DFT results

Compound; Symmetry; Functional; Remark; E_form [eV per atom]; measured
monoclinic Zn2Cu2Ba; C2/c; r2SCAN; -; -0.12; -
Co3Pd; Imm2; MACE-MPA-0 (machine-learned potential); -; 0.08; -
tetragonal GaTaC; I4/mmm; r2SCAN; -; -0.40; -
monoclinic GaIn2KBr4; P2/m; r2SCAN+rVV10; -; -0.94; -
cubic PbPtSr; P213; PET-OMat-S (machine-learned potential); -; -0.57; -
orthorhombic AlGaSiO4; Pna21; r2SCAN; -; -2.61; -
monoclinic CoNaKCl4; P21/m; r2SCAN+U+rVV10; -; -1.67; -
tetragonal LuSbSe; I4/mmm; LDA; -; -1.21; -
tetragonal PtNi8Si4B2; I-42m; r2SCAN; -; -0.50; -
RbCdF3; R-3c; r2SCAN; -; -2.71; -
orthorhombic HfCa2O4; Pbam; r2SCAN; -; -3.53; -
monoclinic Mn2Pd2Sr2SiGe3; C2; optB86b-vdW; doubtful: it includes the strain energy of another functional's geometry; -0.52; -
hexagonal SiSe2; P63/mmc; MACE-MPA-0 (machine-learned potential); doubtful: it includes the strain energy of another functional's geometry; 0.06; SiSe2 (Ibam): formation enthalpy -180 kJ/mol (298 K, thermochemical tables)
monoclinic Zn7Au2Cu2; C2/m; r2SCAN; -; -0.15; -
Mg8RuIr2; Immm; r2SCAN; -; -0.22; -
monoclinic W8Ta2Ti; C2/m; r2SCAN; -; -0.07; -